{"compound": "Ge1 Ho1 Ti1", "space_group": "No. 129", "method": "r2SCAN", "remark": "4f moments left out", "largest atomic magnetic moment [Bohr magnetons]": 0.73, "magnetic polarization J [T]": 0.09, "magnitude of the spin polarisation of the Fermi-level density of states [%]": 32, "energy by which FM order is favored over the best competing order [meV per magnetic atom]": 5, "observed": "ordered moment 10 μB (for Ho, at 2 K, by neutron diffraction, on a powder)"}
{"compound": "Ba2 O2 Se1 Te1 Zn2", "space_group": "No. 156", "method": "r2SCAN with spin–orbit coupling", "intrinsic S at T = 600 K (DOS scattering model) [μV K⁻¹]": -622, "intrinsic S at T = 900 K (DOS scattering model) [μV K⁻¹]": -455}
{"compound": "N5 Nb4", "space_group": "No. 87", "method": "r2SCAN", "luminous transmittance of a 10 nm thick film [%]": 27, "spectral width of the hyperbolic regime [eV]": 0.69, "avg. Im ε_inter for λ from 800 to 2500 nm": 16}
{"compound": "Cr4 Hf1 Te5", "space_group": "No. 187", "method": "r2SCAN", "net magnetic moment μ [μ_B/atom]": 1.6}
{"compound": "Cu1 K3 S2", "space_group": "No. 167", "system": "at 300 K", "method": "r2SCAN+rVV10", "3rd-order/2nd-order force ratio in percent for thermal displacements with classical statistics": 27, "100 × τ_4ph⁻¹/τ_total⁻¹ for heat-carrying modes": 9, "tunnelling contribution as a percentage of thermal conductivity": 9}
{"compound": "LaBiO4", "space_group": "P21/c", "method": "r2SCAN with spin–orbit coupling", "remark": "The undoped crystal's own electrons and holes change the coefficient by 10 μV/K or more up to 10¹⁸ per cm³ at 900 K, and the second set's often at heavier doping and lower temperature too. Those values hang on the gap, and on giving electrons and holes the same relaxation time. r2SCAN usually makes a gap too narrow. HSE06 gives these bands a gap of 2.23 eV", "ratio of electrical conductivity to relaxation time along the highest-conductivity axis at 900 K without doping [×10¹⁸ per Ω m s]": 0.0028, "second-highest principal conductivity over scattering time at 900 K without doping [×10¹⁸ per Ω m s]": 0.0024, "undoped electrical conductivity normalised by relaxation time τ (third principal axis, 900 K) [×10¹⁸ per Ω m s]": 0.0015}
{"compound": "C5H7NO3", "space_group": "No. 43", "method": "r2SCAN+rVV10", "electron effective mass [m0]": 15.00}
{"compound": "Nb6 Pt1 Sn1", "space_group": "No. 200", "method": "r2SCAN", "ε′(633 nm)": -6.8, "imaginary part of the dielectric function at 633 nm": 35}
{"compound": "Ta4Al5", "space_group": "I4/mmm", "system": "neutral H interstitial, 27-atom cell", "method": "GAM", "density of states within about 0.4 eV of the Fermi energy [states/eV per atom]": 0.418}
{"compound": "V7Pd", "space_group": "I4/mmm", "method": "r2SCAN", "compression modulus [GPa]": 203}
{"compound": "D024 ZrPd3", "space_group": "P63/mmc", "method": "r2SCAN", "rms vibrational amplitude of zirconium along a single axis at T = 0 K [angstrom]": 0.036, "rms vibrational amplitude of palladium along a single axis at T = 0 K [angstrom]": 0.035}
{"compound": "L12-ordered Fe3Pt", "method": "r2SCAN", "largest atomic magnetic moment [Bohr magnetons]": 3.11, "magnetic polarization J [T]": 2.08, "magnitude of the spin polarisation of the Fermi-level density of states [%]": 77, "energy by which FM order is favored over the best competing order [meV per magnetic atom]": 118, "observed": "ordered moment 2.7 μB (for Fe), saturation moment per atom 2.15 μB"}
{"compound": "Pd1 Ti2 V1", "space_group": "No. 123", "method": "r2SCAN", "compression modulus [GPa]": 140}
{"compound": "CaMg3Si4O12", "space_group": "C2", "method": "r2SCAN", "compression modulus [GPa]": 104}
{"compound": "Bi7 O48 Ru16 Ti1", "space_group": "No. 162", "method": "r2SCAN", "enthalpy of formation [eV per atom]": -1.2}
{"compound": "K1 S4 Si1 Yb1", "space_group": "No. 4", "method": "r2SCAN", "energy separation to the next valence band of the same spin [eV]": 0.04}